crystal; space group; system; measured; theory; average volume per atom [A^3/atom]
thallium strontium cerium sulfide Tl2SrCeS4; P2/m; -; -; r²SCAN+rVV10; 27.7
scandium gallium carbide Sc8GaC4; I4/m; -; -; DFT (r2SCAN); 17.0
Al2BrClS2; Cm; biaxially strained by -1.2% in the (010) plane; -; HSE06+D3; 26.0
ordered Zr2Ge0.5Si0.5; I422; biaxially strained by -4.5% in the (100) plane; -; DFT (r2SCAN); 18.5
potassium sodium neptunium sulfide K3NaNp2S6; C2/m; -; -; r²SCAN+rVV10; 26.1
BiC2Hf4Sb; P-6m2; -; -; DFT (r2SCAN); 17.7
FO5PbSeV; Pbca; -; volume 14.46 Å³/atom (293 K, diffraction); revPBE; 16.8
strontium magnesium silver arsenide Sr3Mg2Ag2As4; P-3m1; -; -; PET-MAD-S 1.6 (machine-learned potential); 25.0